Calculated properties

Compound  Space group  Case  Functional  Remark  Result  observed
rhombohedral antimony selenide (Sb<sub>2</sub>Se<sub>3</sub>)  R-3c  holes  HSE06+SOC  -  highest power factor over relaxation time (300 K) 4.1 ×10¹⁰ W/(m K² s); highest power factor over relaxation time (600 K) 9.9 ×10¹⁰ W/(m K² s); highest power factor over relaxation time (900 K) 14 ×10¹⁰ W/(m K² s)  -
monoclinic Au<sub>2</sub>Bi<sub>3</sub>  P2<sub>1</sub>/m  -  r2SCAN+rVV10  -  absorption of a small sphere in water (400 to 700 nm) 14 μm²/μm³; absorption of a small sphere in water (700 to 1350 nm) 2.9 μm²/μm³  -
orthorhombic Al<sub>2</sub>Te<sub>2</sub>S  C222<sub>1</sub>  -  r2SCAN+rVV10  -  volume 28.6 Å³ per atom  -
hexagonal Nb<sub>4</sub>H<sub>3</sub>S<sub>8</sub>  P-6m2  -  r2SCAN+rVV10  -  electron density of states mass 3.6 m_e; effective density of conduction states at 300 K 1.7e+20 per cm³; distance to the next conduction band of its spin 0.08 eV; hole mass 4.9 m_e; hole density of states mass 5.2 m_e; effective density of valence states at 300 K 2.9e+20 per cm³  -
2H-copper gallium oxide  -  holes  r2SCAN+SOC  The undoped crystal's own electrons and holes change the coefficient by 10 μV/K or more up to 10¹⁸ per cm³ at 900 K, and the second set's often at heavier doping and lower temperature too. Those values hang on the gap, and on giving electrons and holes the same relaxation time. r2SCAN usually makes a gap too narrow. HSE06 gives these bands a gap of 2.44 eV  Seebeck coefficient at 300 K (doping 1e+18 per cm³) 844 μV/K; Seebeck coefficient at 300 K (doping 1e+19 per cm³) 646 μV/K; Seebeck coefficient at 300 K (doping 1e+20 per cm³) 447 μV/K; Seebeck coefficient at 300 K (doping 1e+21 per cm³) 245 μV/K  -
long-period superstructure epsilon-Cu<sub>3</sub>Sn  -  (010) surface plane  RPBE  on (010), next to Cu and Sn, at a higher saddle than the lowest, with the bond at 1.66 Å  transition-state energy for splitting O2 in RPBE -0.03 eV  -
B3 aluminum arsenide  -  -  BEEF-vdW  -  longitudinal speed of sound 5.82 km/s; transverse speed of sound 3.39 km/s; Debye temperature 387 K  longitudinal speed of sound = 5.7 km/s (approximate, derived from GaAs/AlAs superlattice line frequencies with elastic model, along growth axis, Raman folded acoustic phonons), Debye temperature = 417 K (sphalerite)
tetragonal Rb<sub>2</sub>KScF<sub>6</sub>  -  -  DFT-HSE06  -  calculated least direct gap 8.89 eV  -
orthorhombic Mo<sub>3</sub>Ni  Cmmm  -  DFT-r2SCAN  -  states at the Fermi level 0.84 per eV per atom  -
orthorhombic Sr<sub>2</sub>Cu<sub>3</sub>O<sub>5</sub>  Cmmm  -  DFT-r2SCAN  -  rms displacement at 298 K (O, a) 0.075 Å; rms displacement at 298 K (O, b) 0.072 Å; rms displacement at 298 K (O, c) 0.111 Å  -
tetragonal Sc<sub>2</sub>Rh<sub>5</sub>SnB<sub>2</sub>  P4/mbm  -  DFT-r2SCAN  -  states at the Fermi level 0.20 per eV per atom  -
triclinic calcium pyrovanadate (Ca<sub>2</sub>V<sub>2</sub>O<sub>7</sub>)  P-1  ε_[010] = +1.5%, uniaxial  DFT-PBEsol  without LO-TO splitting  highest zone-center phonon 917 cm⁻¹  -
monoclinic Rb<sub>3</sub>GdSc<sub>2</sub>O<sub>6</sub>  C2/m  (130) surface plane  DFT-r2SCAN  -  surface energy 0.64 J/m²  -
TiCuB glass (atomic ratio Ti:Cu:B = 50:29:21)  -  -  DFT-r2SCAN  a learned potential made the glass; this method failed its lab check  total thermal conductivity (600 K) 8.32 W/(m K)  -
monoclinic silver antimonate (AgSbO<sub>3</sub>)  C2/m  -  DFT-r2SCAN  -  field gradient Vzz (Ag) 6.63 ×10²¹ V/m²; field gradient's asymmetry (Ag) 0.80; field gradient Vzz (Sb) 4.36 ×10²¹ V/m²; field gradient's asymmetry (Sb) 0.65; quadrupole coupling size (Sb) 57.3 MHz; highest NQR line (Sb) 16.0 MHz  -
monoclinic potassium disilicate (K<sub>2</sub>Si<sub>2</sub>O<sub>5</sub>)  Cc  N<sub>O</sub>, site 4a: 0.18 0.17 0.32  r2SCAN with HSE06 band edges  further charges may be stable  emission width at 300 K (electron capture at charge 0) 0.79 eV  -
tetragonal Y<sub>5</sub>GaS<sub>4</sub>  I4/m  -  DFT-r2SCAN  -  electrons per atom (filled shells, Y 4d) 2.1; electrons per atom (filled shells, Ga 4s) 1.2; band centre from the Fermi level (filled shells, Ga 4s) -6.33 eV; electrons per atom (filled shells, Ga 4p) 2.5; band centre from the Fermi level (filled shells, Ga 4p) -1.38 eV; electrons per atom (filled shells, S 3p) 4.7  -
orthorhombic Mo<sub>2</sub>Pd<sub>3</sub>Au<sub>3</sub>  Pmmn  -  PBEsol+DMFT  -  largest lasting moment of a d shell in the paramagnet 1.396 μB; largest instantaneous moment of a d shell 2.316 μB; mass enhancement of the quasiparticles 1.745  -
orthorhombic MnIr<sub>6</sub>Al<sub>5</sub>  Cmmm  -  DFT-r2SCAN  -  site moments (Mn) 3.87 μB  -
RbSrFe2Br8  P1  -  r2SCAN+U+rVV10  -  energy above hull 54 meV/atom; density 3.80 g/cm³  -
hexagonal Au<sub>2</sub>Mg  P6<sub>3</sub>/mmc  -  sX-LDA  -  calculated band gap 0.00 eV  -
Rb2TlBr3  Immm  -  mBEEF  doubtful  hole mass (harmonic mean over directions) 1.290 m_e  -
SrSb2O4  C2/m  electrons  HSE06+SOC  -  Seebeck coefficient at 600 K (doping 1e+18 per cm³) -694 μV/K; Seebeck coefficient at 600 K (doping 1e+19 per cm³) -496 μV/K; Seebeck coefficient at 600 K (doping 1e+20 per cm³) -304 μV/K; Seebeck coefficient at 600 K (doping 1e+21 per cm³) -148 μV/K  -
triclinic K<sub>2</sub>MgCr<sub>2</sub>O<sub>8</sub>·2H<sub>2</sub>O  P-1  -  DFT-r2SCAN  -  elastic constant (C45) 1.8 GPa; elastic constant (C46) 1.5 GPa; elastic constant (C56) 4.6 GPa  -
rhombohedral ScZr<sub>3</sub>Ni<sub>8</sub>  R3m  -  DFT-r2SCAN  -  mean Bader basin volume (Sc) 10.4 Å³; mean Bader basin volume (Zr) 13.9 Å³; mean Bader basin volume (Ni) 14.0 Å³  -
triclinic CaAg<sub>4</sub>F<sub>6</sub>  P1  -  DFT-r2SCAN  -  volume 14.4 Å³ per atom  -
tetragonal TiCuGaSi  P4/nmm  -  DFT-r2SCAN  -  states at the Fermi level 0.53 per eV per atom  -
wurtz-stannite Li<sub>2</sub>CdSnS<sub>4</sub>  -  -  DFT-HSE06  -  calculated least direct gap 3.07 eV; calculated band gap with spin-orbit coupling 3.05 eV  band gap = 3.26 eV (powder, diffuse reflectance)
calcite-type manganese carbonate  -  -  vdW-DF2  -  elastic constant C33 112 GPa; elastic constant C44 35.1 GPa; elastic constant C66 52.5 GPa  C33 = 133 GPa (Brillouin scattering), C44 = 44.5 GPa (Brillouin scattering), C66 = 66 GPa (Brillouin scattering)
rhombohedral Hf<sub>3</sub>SeS<sub>5</sub>  R3  -  PET-OMat-S+D3(BJ) (machine-learned potential)  -  formation energy -1.65 eV per atom  -
monoclinic K<sub>2</sub>Pt(CN)<sub>4</sub>I<sub>2</sub>  P2<sub>1</sub>/c  -  DFT-r2SCAN  -  elastic constant (C11) 26.7 GPa; elastic constant (C12) 6.5 GPa; elastic constant (C13) 12.6 GPa; elastic constant (C22) 14.7 GPa; elastic constant (C23) 6.8 GPa; elastic constant (C33) 30.4 GPa  -
tetragonal CoPt<sub>5</sub>Sb  P4/mmm  -  DFT-r2SCAN  -  mean Bader charge (Co) 0.83 e; mean Bader charge (Pt) -0.35 e; mean Bader charge (Sb) 0.94 e  -